DFT results

When VFeMg14O16 (Pmmm) is calculated with r²SCAN+U, the volume per atom is 9.4 Å^3/atom.
Experimentally, Pb3Zr5 (P63/mcm) has a formation enthalpy of -404 kJ/mol, or -0.524 eV per atom (by direct synthesis calorimetry). We ran r²SCAN+rVV10 on Pb3Zr5 (P6_3/mcm) and found that its ΔHf is -0.40 eV per atom.
We ran r²SCAN on TaMg2N3 (C2/m) and found that its B0 is 200 GPa.
When As8Se3 (R-3m) is calculated with r²SCAN+rVV10, the ΔHf is -0.04 eV per atom.
We ran r²SCAN on Al3Zr5P (P6_3/mcm) and found that its single-crystal elastic constant C11 is 229 GPa, its single-crystal elastic constant C12 is 59.9 GPa, its single-crystal elastic constant C13 is 69.5 GPa, its single-crystal elastic constant C33 is 141 GPa and its single-crystal elastic constant C44 is 58.4 GPa.
We ran r²SCAN on Ba2EuCu3O7 (Pmmm) and found that its Ba 5d PDOS at EF (states/eV/Ba atom) is 0.014, its Eu 5d PDOS at EF (states/eV/Eu atom) is 0.010, its Eu 4f PDOS at EF (states/eV/Eu atom) is 0.18, its Cu 3d PDOS at EF (states/eV/Cu atom) is 0.32 and its O 2p PDOS at EF (states/eV/O atom) is 0.22.
We ran r²SCAN on RbO2 (Immm) and found that its mean atoms-in-molecules (AIM) charge on Rb is 0.89 e and its mean atoms-in-molecules (AIM) charge on O is -0.44 e.
Measurements on CuBr (F-43m) find a = 5.685 Å (neutron diffraction). We ran r²SCAN0 on gamma-CuBr and found that its unit-cell edge length a is 5.692 Å.
We ran r²SCAN with HSE06 band edges on a Co-for-Ta substitution in orthorhombic Ta3N5 (site 4c at 0 0.2 0.25) (remark: further charges may be stable) and found that its number of unpaired electrons in the +3 charge state is 1, its number of unpaired electrons in the +2 charge state is 0.00, its number of unpaired electrons in the -2 charge state is 2 and its number of unpaired electrons in the -3 charge state is 3.
When Pt4SrAs6 (R-3) (temperature: 300) is calculated with r²SCAN, the maximum directional lattice thermal conductivity at 300 K from the Boltzmann transport equation with r2SCAN is 14.30 W/m-K, the isotopically pure average lattice thermal conductivity at 300 K (r2SCAN, BTE) is 11.77 W/m-K, the four-phonon contribution to the total scattering rate of heat-carrying phonons at 300 K (BTE, r2SCAN) is 3.2 %, the r2SCAN BTE mean free path Λ50 at 50% thermal conductivity accumulation at 300 K is 90.3 nm, the κL along a at 300 K (BTE, r2SCAN) is 10.44 W/m-K and the component of the lattice thermal conductivity tensor along b at 300 K (DFT-r2SCAN, BTE) is 10.44 W/m-K.
We ran r²SCAN on Hf20V20C29O (C2/m) (no spin) and found that its volume per atom is 12.1 Å^3/atom.
Measurements on Ni (fcc, Fm-3m) find a work function of 5 eV (photoelectric). We ran r²SCAN on hcp Ni(0001) surface (Ni-terminated, with Ni beneath) and found that its workfunction is 4.94 eV.
We ran MACE-MPA-0 (machine-learned potential) on Ir2Mg (Fd-3m) and found that its ΔHf is -0.19 eV per atom.
When the (010) surface of Nb19Ge5 (Pmmm) is calculated with r²SCAN, the γ_surf is 2.24 J/m².
When SrCaSi2P4 (I-4) is calculated with r²SCAN, the electron band mass is 0.74 mₑ.
We ran r²SCAN on YSF (Pnma) (-1% biaxial strain in the (001) plane) and found that its lowest zone-center optical phonon frequency (negative if imaginary) is 38.10 cm⁻¹, its average high-frequency dielectric constant is 4.190 and its long-wavelength refractive index n∞ averaged over polarisation directions is 2.047.